crystal, symmetry, case, functional, remark, result, measured
BaGa2Si2, "I4/mmm, No. 139", -, r2SCAN, -, E_f -0.3 eV/atom, -
KVW2O9, "Cmm2, No. 35", -, r2SCAN, -, E_f -2.4 eV/atom, -
CoFeN2, "P-4m2, No. 115", under biaxial strain of +0.8% in the (001) plane, PBE, -, DOS near EF (about ±0.2 eV) 0.638 states/eV per atom; average electron speed at the Fermi level 3.317 10⁵ m/s; strain energy 1.158 meV/atom; avg. in-plane stress (+ = tension) 2.098 GPa, -
Cu2HfS2Cl2, "P-3m1, No. 164", -, HSE06, -, calculated minimum direct energy gap 1.22 eV, -
half-Heusler TaFeSb, -, -, HSE06, -, calculated Eg 1.6 eV, band gap 0.53 eV (room-temperature FTIR reflectance)
TbSc4S5, I4/m, -, PBEsol, -, ΔE(f → empty bands) in the Hubbard-I limit 2.9 eV, -
"zinc-doped silicon with a dopant concentration of 10^15.1 cm⁻³, grown at 700 °C under a hydrogen partial pressure of 10^−2 bar and subsequently annealed at 675 °C", -, -, VASP (PBEsol with hybrid band edges), "in holes, at the solubility limit", log₁₀(doping limit/cm⁻³) 13.86, -
K2Ca2NF3, R-3m, -, r2SCAN, -, E_f -2.6 eV/atom, -
ScSbSeSTe, -, "ultrathin sheet, +1% in-plane biaxial strain", PBE, -, average nearest-neighbor distance 2.716 Å; z_max − z_min of the atomic positions 6.770 Å; shortest bond length from Se to its first coordination sphere 2.655 Å; maximum first-shell Se–neighbour separation r_max 2.830 Å, -
LaAgHgAs2, "P3m1, No. 156", -, r²SCAN+rVV10, -, magnetic moment 0.0 Bohr magnetons per atom, -
TiCo6Ge6, "P6/mmm, No. 191", -, r2SCAN, -, mismatch between the occupied Co d states and those of Pd 0.46 eV, -
ordered Mg0.75Zn0.25O, "P4/mmm, No. 123", -, PBEsol, -, E_f -2.4 eV/atom, -